DFT results

cubic Ta<sub>3</sub>PdAl<sub>2</sub>C (Fd-3m, No. 227) by r2SCAN meta-GGA -> shear modulus 144 GPa, Young's modulus 354 GPa, Poisson ratio 0.23, density 11.7 g/cm³, hydrostatic bulk modulus 216 GPa, universal anisotropy index 0.02
tetragonal ordered Mg<sub>0.8</sub>Zn<sub>0.2</sub>Se(100) surface (I-4m2, No. 119), 6.2 Å thick film by HSE06 hybrid DFT -> surface energy 0.5 J/m2
TaNb5C4 (C2/m) by r2SCAN meta-GGA -> states at the Fermi level per eV per atom of its element (Ta 5d) 0.26, states at the Fermi level per eV per atom of its element (Nb 4d) 0.44, states at the Fermi level per eV per atom of its element (C 2p) 0.070
orthorhombic SrAg<sub>2</sub>Al (Cmcm, No. 63) by r2SCAN meta-GGA -> formation energy -0.2 eV/atom
TaW2B4 (Immm) by r2SCAN meta-GGA -> nearest neighbours (B–B) 1.82 Å, nearest neighbours (W–B) 2.31 Å, nearest neighbours (Ta–B) 2.40 Å
α-germanium(II) selenide by r²SCAN+rVV10 -> lattice constant a 10.99 Å, lattice constant b 3.794 Å, lattice constant c 4.561 Å; vs measured: a = 10.842, b = 3.839, c = 4.395 Å (295 K, powder XRD, on the paper's own axes)
orthorhombic NiIrPt (Imma, No. 74), P = 4.5 GPa by PBEsol+DMFT -> largest lasting moment of a d shell in the paramagnet 0.146 μB, largest instantaneous moment of a d shell 1.040 μB, mass enhancement of the quasiparticles 1.179
WMo2Te2Se4 (P3m1) by r²SCAN+rVV10 -> formation energy -0.5 eV/atom